Simulation summary

With r²SCAN, we obtain for yttrium manganese gold carbide (Y2MnAuC) in P4/mmm an interband contribution to ε2 at 3 eV of 8.9 and an interband contribution to ε2 at 5 eV of 6.2.

Calculations on the (001) facet of YbPdAl intermetallic in Pnma (Yb termination above Pd) with r²SCAN yield a surface energy of 1.32 J/m2.

With revPBE, we obtain for B1 calcia a volume of 14.5 Å³/atom. In experiments on it, the volume is 13.97 Å³/atom (293 K, diffraction).

With r2SCAN+SOC, we obtain for iridium(III) selenide in R-3c (remark: The undoped crystal's own electrons and holes change the coefficient by 10 μV/K or more up to 10¹⁸ per cm³ at 600 K and up to 10¹⁹ at 900 K, and the second set's often at heavier doping and lower temperature too. Those values hang on the gap, and on giving electrons and holes the same relaxation time. r2SCAN usually makes a gap too narrow. HSE06 gives these bands a gap of 1.07 eV) a S (undoped, 300 K) of 308 μV K⁻¹, a S (undoped, 600 K) of 92 μV K⁻¹ and a S (undoped, 900 K) of 38 μV K⁻¹.

Calculations on strontium iron oxide (Sr2Fe2O5) in Ima2 with HSE06, on the structure from r2SCAN+U+rVV10, of the electrons alone, at long wavelengths yield an optical birefringence of 0.073 and a refraction index of 2.090.

Calculations on calcium yttrium oxide (CaY2O) in R-3m with r²SCAN yield a volume of 24.7 Å³/atom.

With r2SCAN+U, we obtain for BeFe2O4 in Pnma a G of 106 GPa and an E of 270 GPa.

Calculations on BiPOS2 in P4/nmm with r2SCAN+D3(BJ) yield an enthalpy of formation of -0.53 eV per atom.

Calculations on titanium zinc gallium nitride (Ti4ZnGaN2) in P-6m2 (1/1 SL) with LDA yield an electronic DOS in a window of about ±0.4 eV centered on the Fermi energy of 0.467 states/eV per atom.

With r²SCAN, we obtain for the (100) facet of half-Heusler titanium cobalt antimonide (spin polarization neglected) a surface energy of 2.14 J/m2.

With r2SCAN+rVV10, we obtain for C5H6OS2 in P21/c an elastic stiffness C11 of 20.3 GPa, an elastic stiffness C12 of 2.6 GPa, an elastic stiffness C13 of 8.4 GPa, an elastic stiffness C22 of 29.3 GPa, an elastic stiffness C23 of 7.2 GPa and an elastic stiffness C33 of 25.7 GPa.

With rVV10, we obtain for C12H16CdN2S8 in C2/m (remark: without LO-TO splitting) a highest-frequency Γ mode without LO–TO splitting of 3123 cm⁻¹.

With HSE, we obtain for HfMo5 in P4/mmm an enthalpy of formation of -0.03 eV per atom.

Calculations on F on S's site in SrAl2S4 in Fddd (site 32h at 0.01 0.35 0.5, in the growth that favours it most) with r2SCAN with HSE06 band edges yield a defect formation energy of the +1 charge state for EF at the valence band edge of -1.54 eV, a defect formation energy of the 0 charge state for EF at the valence band edge of 2.11 eV, a defect formation energy of the -1 charge state for EF at the valence band edge of 5.35 eV, a defect formation energy of the -2 charge state for EF at the valence band edge of 10.22 eV and a defect formation energy of the -3 charge state for EF at the valence band edge of 15.05 eV.

With r²SCAN, we obtain for breathing pyrochlore Cr4InLiS8 a me* of 0.31 m₀.

With r²SCAN, we obtain for Hf5Si3 in contact with c-BN(001) an interface energy E_int of 2.94 J/m2.